Simulation summary

interface of β-Al1.25In0.5Ga0.25O3 with β-Ga1.75Al0.25O3, coherently strained to (010)-oriented β-Ga1.75Al0.25O3 | a dielectric-dependent hybrid+SOC (remark: this method failed a lab check: barrier for holes) | hole barrier from the first layer into the second -0.155 eV
(0001) ScAlTeS2 surface [P-3m1] | HSE06, as a correction to r2SCAN+rVV10 (remark: about 2.3 eV less on a face of like energy) | surface ionisation energy by HSE06 at the most stable face 7.76 eV | surface electron affinity by HSE06 5.15 eV
IrCuB [Fdd2] | r2SCAN meta-GGA | volume 11.7 Å³ per atom; vs experiment: volume 11.74 Å³/atom (diffraction)
NaYS2 (sodium yttrium sulfide) [R-3m] | r2SCAN meta-GGA | formation energy -2.15 eV per atom
epsilon-tricobalt nitride, uniaxial [0001] strain of -0.75% | DFT (PBEsol) | magnetic moment 0.62 μB per atom
LaCu2Zn4 [I4/mmm] | r2SCAN meta-GGA | electrons per atom (filled shells, Zn 3d) 9.9 | band centre from the Fermi level (filled shells, Zn 3d) -7.70 eV
Fe9Co7 [Pm-3m] | r2SCAN meta-GGA | shear modulus 121 GPa | Young's modulus 304 GPa
Zn2CoF6 [C2] | r2SCAN+U | density 4.37 g/cm³ | energy above competing phases 53 meV/atom
ZnSbAsO6 [P-31c] | r2SCAN meta-GGA | static dielectric constant 13.3
TaNb2B6 [P6/mmm] | r2SCAN meta-GGA | calculated band gap with spin-orbit coupling 0.00 eV
ordered Sc0.5Al0.5N [Pmc21], C_{N} center, Wyckoff position 2a (0, 0.18, 0.56) | HSE06 hybrid DFT | transition level above valence band (+1/0) 0.87 eV | transition level below conduction band (+1/0) 3.36 eV | transition level above valence band (0/-1) 1.55 eV | transition level below conduction band (0/-1) 2.67 eV
IrPtRh4Ni2Al8 [Imm2], uniaxial [001] strain of -4.5% | r2SCAN meta-GGA (remark: doubtful) | energy relative to the unstrained cell 4.841 meV/atom
Pb2WO5 [C2/m], free holes | r2SCAN+SOC | Seebeck coefficient at 900 K (doping 1e+18 per cm³) 729 μV/K | Seebeck coefficient at 900 K (doping 1e+19 per cm³) 531 μV/K | Seebeck coefficient at 900 K (doping 1e+20 per cm³) 332 μV/K | Seebeck coefficient at 900 K (doping 1e+21 per cm³) 134 μV/K
Na5NpS5 [C2/m] | r2SCAN meta-GGA | hole mass (along b) 2.6 m_e | hole mass (along c) 4.3 m_e | hole mass (normal to the bc plane) 32 m_e
La2TbAu2As4 [C2/m], spin polarisation off | r2SCAN meta-GGA | formation energy -1.20 eV per atom
YZrIr2Al [I-4m2], +2.4% uniaxial strain along [001], other dimensions held | PET-OMat-S (machine-learned potential) (remark: without LO-TO splitting) | highest zone-center phonon 325 cm⁻¹
WAu3 [Pmmn], uniaxial [010] strain of +0.75% | r2SCAN meta-GGA | lattice constant a 4.650 Å | lattice constant b 6.051 Å | lattice constant c 4.812 Å | density 19.00 g/cm³ | mean distance to the nearest neighbour 2.766 Å | shortest distance from W to its first shell of neighbours 2.785 Å
In5GaAsPSb4 [Cm], uniaxial strain ∥ [100]: +1%, transverse dimensions constant | r2SCAN meta-GGA (remark: without LO-TO splitting) | highest zone-center phonon 290 cm⁻¹
B4 zinc oxide, (v_{O} + Mg_{Zn}) complex | HSE06 hybrid DFT | binding energy (positive if they attract) (Mg_Zn(0) + v_O(+2) → Mg_Zn–v_O(+2)) -0.20 eV | binding energy (positive if they attract) (Mg_Zn(0) + v_O(0) → Mg_Zn–v_O(0)) -0.45 eV
SrCa5Au6 [Cmmm] | r2SCAN meta-GGA | elastic constant (C44) 21.2 GPa | elastic constant (C55) 22.8 GPa | elastic constant (C66) 19.3 GPa
HoB6 (holmium hexaboride) [Pm-3m] | r2SCAN meta-GGA | interband ε2 (3 eV) 5.6 | interband ε2 (5 eV) 8.7
ZnScGaO4 [Imma] | r2SCAN meta-GGA | highest phonon frequency 689 cm-1 | highest longitudinal phonon frequency at gamma 689 cm-1 | mean phonon frequency 358 cm-1 | Debye temperature of the mean phonon frequency 686 K | widest phonon gap 0 cm-1 | zero point energy 66.5 meV/atom
chalcopyrite cadmium germanium arsenide, In_{Cd} center, 1 of 10 replaced | DFT (PBEsol) (remark: doubtful) | substitution energy 0.30 eV
Na5Nd4Ge4O16F [I-4] | r2SCAN meta-GGA (remark: signs depend on the cell's orientation) | ions' part of the Pockels coefficient (r63) 0.65 pm/V | ions' part of the Pockels coefficient (r41) 0.27 pm/V | ions' part of the Pockels coefficient (r13) -0.38 pm/V | ions' part of the Pockels coefficient (r51) 0.11 pm/V